We ran r2SCAN+rVV10, quasi-harmonic to first order, at constant pressure on Cu₂GaS₂Br [#119] and found that its heat capacity at constant pressure at 300 K (r2SCAN) is 139.2 J/(mol K).
We ran PET-OMAD-S (machine-learned potential) on D022 NbAl₃ [#139] and found that its S(298.15 K) is 94.72 J/(mol K).
We ran PET-OMAD-S (machine-learned potential) on NbTiMo₂ [#225] and found that its minimum optical phonon frequency ω_min at the Γ point (imaginary modes negative) is 151.8 cm⁻¹, its mean linear thermal expansivity at 300 K is 7.548 ppm/°C, its Grüneisen parameter at 300 K is 1.655, its CP(T = 300 K) is 94.60 J/(mol K) and its S(298.15 K) is 124.48 J/(mol K).
When ε-TiH₂ is calculated with DFT-PBEsol, the minimum optical phonon frequency ω_min at the Γ point (imaginary modes negative) is 1144 cm⁻¹, the mean linear thermal expansivity at 300 K is 5.388 ppm/°C, the Grüneisen parameter at 300 K is 1.097, the CP(T = 300 K) is 27.756 J/(mol K) and the S(298.15 K) is 27.021 J/(mol K). As measured, it has a heat capacity of 30.3 J/(mol K) (298.15 K) and a standard entropy of 29.7 J/(mol K) (298.15 K). As measured, TiH2 (Fm-3m) has a linear thermal expansion coefficient of 12.53 10⁻⁶/K (powder, 303 to 673 K, in-situ EXAFS).